Crystal  Space group  Case  Theory  Result  observed
wurtzite ZnS  P63mc  at 16 GPa  GW (G0W0 from PBEsol)  computed minimum direct band gap 4.096 eV  ZnS (2H, P63mc) at ambient pressure: band gap 3.91 eV (2 K, gap at Gamma)
tetragonal PbWO5  No. 107  -  HSE06@PBE  computed minimum direct band gap 2.582 eV  -
SnBrF3  P4/nmm  -  DD-r2SCANH with spin-orbit coupling  computed band-gap energy 4.51 eV  -
Cu2MgSnS4  I-4  -  DFT-HSE06  computed Eg^dir 1.51 eV  Cu2MgSnS4 (I-4): band gap 1.55 eV (film, optical absorption)
orthorhombic NH3BH3  -  -  at 0 K, r2SCAN+rVV10  largest component of the clamped Pockels tensor 4.36 pm/V; maximum clamped electro-optic figure of merit n³r 16.3 pm/V; clamped (n³r/ε)_max with ε along the field 3.78 pm/V  -
LaPt2Si2  I4/mmm  -  DFT-r2SCAN  ΔHf -1.14 eV per atom  -
tetragonal TlFe2F7  No. 127  -  r2SCAN+U  density ρ 5.06 g/cm³; energy above the convex hull of competing phases 9 meV per atom  -
orthorhombic CsInCl4  No. 62  -  r2SCAN+rVV10  density ρ 3.18 g/cm³; energy above the convex hull of competing phases 62 meV per atom; atomization energy per atom 3.22 eV per atom  -